Simulation summary

[r2SCAN] Ba2PdCrO6 (P-3m1): effective density of states in the valence band at 300 K = 5.1e+20 cm^-3, separation of the two highest valence bands in the VBM spin channel = 0.00 eV, splitting between the highest spin-up and highest spin-down valence states = 1.02 eV
[r2SCAN+rVV10] defect chalcopyrite cadmium gallium selenide: shear modulus G = 21.5 GPa, E = 54.8 GPa, negative ratio of transverse to axial strain = 0.28, ρ = 5.28 g/cm³, hydrostatic bulk modulus = 41.0 GPa, A_U = 1.2 [expt.: density 5.32 g/cm³ (defect chalcopyrite), bulk modulus 41.5 GPa (experimental value quoted from Grzechnik et al.)]
[HSE06] sodium calcium pyrophosphate (Na2CaP2O7) (No. 2), Vac_{Na} (q = 0) center (6-fold site), 48-atom supercell, elemental reference states (remark: doubtful: it includes the strain energy of another functional's geometry): formation energy E_f = 5.9 eV
[r2SCAN] Hf5MnRh4 (No. 123): volume per atom = 17 Å³ per atom